Q: What does DFT (PBEsol) give for CdHgBe5S7 in R3m?
A: The bulk modulus B is 81 GPa.

Task: estimate the PBEsol, with independent particles result for orthorhombic CuPdHf4 in Cmmm (gap: HSE06, wavelength: 248, period: 100, width: 30, height: 150).
Answer: 248 nm refractive index (RI) of the film 2.20 and film k at 248 nm 2.33

Q: What does DFT (r2SCAN) give for orthorhombic Rh4NiY2B4 in Fmmm?
A: The imaginary dielectric function ε2 (interband only) at 3 eV is 9.9 and the imaginary dielectric function ε2 (interband only) at 5 eV is 9.0.

Task: estimate the DFT (r2SCAN) result for CaZrSi2O7 in C2 (at 600 K).
Answer: κL ∥ a (within one 100 nm grain) 2.1 W/m·K, phonon thermal conductivity in the b direction inside one 100 nm grain 1.5 W/m·K and c-axis lattice thermal conductivity of a single 100 nm grain 2.1 W/m·K

Q: What does r2SCAN with HSE06 band edges give for a C-for-P substitution in orthorhombic NaP in P212121 (crystallographic site 4a located at 0.11, 0.56, 0.53)?
A: The PL FWHM (300 K, hole capture, initial charge -1) is 0.33 eV.

Task: estimate the DFT (r2SCAN) result for orthorhombic UNiSe3 in Pnma.
Answer: ΔHf -1.04 eV/atom

Q: What does PBEsol+D3 give for monoclinic Bi2Sb4SeTe8 in Cm (remark: doubtful)?
A: The orientationally averaged effective hole mass (harmonic average) is 0.169 m_e.

Q: What does DFT (r2SCAN) give for orthorhombic AgCu2Sr2 in Immm?
A: The CIE 1976 lightness is 82, the CIELAB red-green coordinate a* is 0.00, the colour coordinate b* is 7 and the C*ab is 7.

Task: estimate the HISS result for AlB2-type CrB2 in P6/mmm (+1.5% shear strain between [1-100] and [11-20]).
Answer: minimum optical phonon frequency ω_min at the Γ point (imaginary modes negative) 447.0 1/cm

Task: estimate the HSE06 + spin-orbit coupling result for rhombohedral BiSiSe3 in R-3.
Answer: undoped thermopower at 600 K with ∇T along a -408 uV/K, undoped thermopower at 900 K with ∇T along a -243 uV/K, thermoelectric power of the undoped crystal parallel to the c axis at 600 K 444 uV/K and thermoelectric power of the undoped crystal parallel to the c axis at 900 K 397 uV/K

Q: What does DFT (r2SCAN) give for monoclinic Au2Ag3Cu4 in C2/m?
A: The average Bader charge of Cu is 0.23 e, the average Bader charge of Ag is 0.02 e and the average Bader charge of Au is -0.50 e.

Q: What does DFT (r2SCAN) give for In2O3 in Pbca?
A: The In RMS displacement per axis at 0 K is 0.032 angstrom and the O RMS displacement per axis at 0 K is 0.054 angstrom.

Q: What does r2SCAN+rVV10 give for monoclinic Sn3TeSe3 in P21/m?
A: The stiffness matrix element C44 is 11.1 GPa, the stiffness matrix element C55 is 8.3 GPa, the stiffness matrix element C66 is 21.8 GPa, the stiffness matrix element C15 is 2.2 GPa, the stiffness matrix element C25 is 1.8 GPa and the stiffness matrix element C35 is 6.4 GPa.

Q: What does DFT (r2SCAN) give for η-Sn4Au in Ccce (ε_[100] = -0.8%, uniaxial)?
A: The maximum distance from Sn to its first-shell neighbors is 3.066 angstrom and the average transverse strain is 0.256 %.

Q: What does HSE06 + spin-orbit coupling give for holes in AlB2-type HfB2 in P6/mmm?
A: The Seebeck coefficient at 600 K and a carrier concentration of 1e+18 cm⁻³ is -20 uV/K, the Seebeck coefficient at 600 K and a carrier concentration of 1e+19 cm⁻³ is -20 uV/K, the Seebeck coefficient at 600 K and a carrier concentration of 1e+20 cm⁻³ is -20 uV/K and the Seebeck coefficient at 600 K and a carrier concentration of 1e+21 cm⁻³ is -25 uV/K.

Task: estimate the PBE0 result for Sr2ZnWO6 in P21/c.
Answer: cell volume per atom 12.5 Å3/atom
Experiment gives it a volume of 12.52 Å³/atom (diffraction).

Q: What does DFT (r2SCAN) give for K2Sn2TeSe5 in P1?
A: The calculated band gap is 1.35 eV.

Task: estimate the MACE-MPA-0 (machine-learned potential) result for cubic SnZnCuRu in F-43m.
Answer: ΔHf 0.02 eV/atom

Task: estimate the DFT (r2SCAN) result for orthorhombic SnCa7N6 in Ibam.
Answer: Sn-site Vzz 11.0 ×10²¹ V/m² and Sn-site field-gradient asymmetry parameter 0.26

Task: estimate the HSEsol result for tetragonal BaC2.
Answer: unit cell dimension a 4.322 angstrom and lattice parameter c 7.167 angstrom
When BaC2 (I4/mmm) is measured, a = 4.4, c = 7.06 Å (C11 type).

Q: What does r2SCAN-L give for orthorhombic In2Pd5 in Cccm (remark: doubtful: it includes the strain energy of another functional's geometry)?
A: The ΔHf is -0.44 eV/atom.

Task: estimate the HISS result for triclinic RbSeO4 in P-1.
Answer: calculated band gap 7.08 eV

Task: estimate the DFT (r2SCAN) result for Au2Zn7 in P-3m1.
Answer: width of the photon-energy range with hyperbolic dispersion 0.00 eV and average interband ε₂ between 800 and 2500 nm 34

Q: What does DFT (r2SCAN) give for rhombohedral Ni2Ca3 in R-3?
A: The Ni-site Vzz is -0.66 ×10²¹ V/m², the Ni-site field-gradient asymmetry parameter is 0.45, the magnitude of the Ni quadrupole coupling constant is 2.59 MHz and the highest zero-field quadrupole resonance frequency of the Ni nuclei is 1.34 MHz.

Task: estimate the DFT (r2SCAN) result for ScNiGe2 in R-3m.
Answer: cell volume per atom 16.1 Å3/atom

Task: estimate the DFT (r2SCAN) result for cubic Ge3P4 in P-43m.
Answer: frequency ω of the strongest infrared-active mode 371 1/cm, intensity of the strongest IR band 1316 km/mol, sum of IR intensities 1451 km/mol and highest polar LO phonon frequency 386 1/cm

Task: estimate the r2SCAN+U result for monoclinic Co3NiTl2F12 in C2/m.
Answer: ΔHf -2.19 eV/atom

Q: What does sX-LDA give for hexagonal BaRbAs in P63/mmc?
A: The calculated band gap is 0.85 eV.

Task: estimate the DFT (r2SCAN) result for FeRh4AgGa2 in P4/mmm.
Answer: N_3d(EF) of Fe in states/(eV·Fe atom) 0.25, N_4d(EF) of Rh in states/(eV·Rh atom) 0.47, N_4d(EF) of Ag in states/(eV·Ag atom) 0.16, N_4s(EF) of Ga in states/(eV·Ga atom) 0.022 and N_4p(EF) of Ga in states/(eV·Ga atom) 0.12

Task: estimate the hybrid DFT (HSE06) result for a Fe-for-Mg substitution in glassy O-Si-Ca-Mg (20 at.% Si, 10 at.% Ca and 10 at.% Mg, balance O) (arithmetic mean over sites) (remark: this method failed its lab check; a learned potential made the glass; HSE06 spreads holes too much in silica).
Answer: effective U for charge state 0 2.95 eV

Task: estimate the DFT (r2SCAN) result for tetragonal PdO in P42/mmc.
Answer: average second-order on-site IFC of Pd atoms 320 N/m and average second-order on-site IFC of O atoms 254 N/m

Q: What does DFT (r2SCAN) give for rhombohedral AgPtPd2 in R-3m?
A: The Pd-site Vzz is -3.17 ×10²¹ V/m², the Pd-site field-gradient asymmetry parameter is 0.00, the magnitude of the Pd quadrupole coupling constant is 50.6 MHz, the highest zero-field quadrupole resonance frequency of the Pd nuclei is 15.2 MHz, the Ag-site Vzz is -2.72 ×10²¹ V/m² and the Ag-site field-gradient asymmetry parameter is 0.00.